Simulation summary

r²SCAN predicts that Ca2Ni7InP3 (I-4m2, no. 119) has a volume per atom of 14 A^3/atom.
r²SCAN gives Al2SnO5 (P2/m, no. 10) a volume per atom of 12 A^3/atom.
r²SCAN gives DyHoTm2N4 (P2/m) a volume per atom of 14 A^3/atom.
r²SCAN gives ScHf4TaGe4 (Pm, no. 6) a volume per atom of 18 A^3/atom.
r²SCAN predicts that In2PAs (P3m1, no. 156) has a volume per atom of 27 A^3/atom.
LAK predicts that Ga6NP4As (P3m1, no. 156) (remark: doubtful: the cell isn't fully relaxed) has a volume per atom of 20 A^3/atom.
GFN1-xTB (tight binding) predicts that Pb2Se3 (R-3c) (+0.5% biaxial strain in the (0001) plane) has a volume per atom of 28 A^3/atom.
r²SCAN gives Cs4NaPbNS3 (P-1, no. 2) a volume per atom of 36 A^3/atom.
r2SCAN+U predicts that columbite-type MnTa2O6 has a volume per atom of 12 A^3/atom. As measured, MnTa2O6 (Pbcn) has a volume of 11.71 Å³/atom (diffraction).
r²SCAN predicts that Fr3Hg2F9 (P-3m1, no. 164) has a volume per atom of 21 A^3/atom.
r2SCAN+U+rVV10 gives W2OF8 (P2/c) a volume per atom of 14 A^3/atom.
r²SCAN gives K4HgF6 (R-3c) a volume per atom of 18 A^3/atom.
PBEsol predicts that YSc4N4 (I4/m, no. 87) has a volume per atom of 13 A^3/atom.
r²SCAN predicts that K2HgPdF6 (P21/c, no. 14) has a volume per atom of 17 A^3/atom.
vdW-DF3-opt1 predicts that Mg3HgS3Se (Cm, no. 8) has a volume per atom of 24 A^3/atom.
r2SCAN+rVV10 gives C7H14Ag2N4S2 (P-1) a volume per atom of 10 A^3/atom.
MACE-MPA-0 (machine-learned potential) gives orthorhombic perovskite SmRhO3 a volume per atom of 12 A^3/atom. Measurements on it find a volume of 11.81 Å³/atom (294 K, diffraction).
r²SCAN gives Au4MoO4 (P21/c, no. 14) a volume per atom of 15 A^3/atom.
r2SCAN+U gives Ba2CaCuGa2F14 (C2/c) a volume per atom of 13 A^3/atom.
r²SCAN gives CuRhS2 (R-3m) a volume per atom of 18 A^3/atom.
PBEsol predicts that Zn2Sn2P3Sb (C2, no. 5) has a volume per atom of 24 A^3/atom.
rev-vdW-DF2 predicts that MoS2 (P-6m2, no. 187) (under biaxial strain of +3% in the (0001) plane) has a volume per atom of 19 A^3/atom. Measurements on unstrained MoS2 (R3m) find a volume of 17.73 Å³/atom (diffraction).
r²SCAN predicts that PbAlIrO6 (P-31c, no. 163) has a volume per atom of 11 A^3/atom.
r²SCAN gives MnAs4 (C2/m) a volume per atom of 22 A^3/atom.